* LaRuSi2 (#11): DFT (r2SCAN) V/N 19.1 Å³ per atom
* alpha-Ta2C (P-3m1): DFT (PBEsol) V/N 13.6 Å³ per atom; vs lab value: volume 13.77 Å³/atom (293 K, diffraction)
* Ti2CSb2 (P-3m1): r²SCAN+rVV10 V/N 18.5 Å³ per atom
* I2Zr (#11): hybrid DFT (HSE06) V/N 36.5 Å³ per atom; vs lab value: I2Zr (Pmn21): volume 31.73 Å³/atom (diffraction)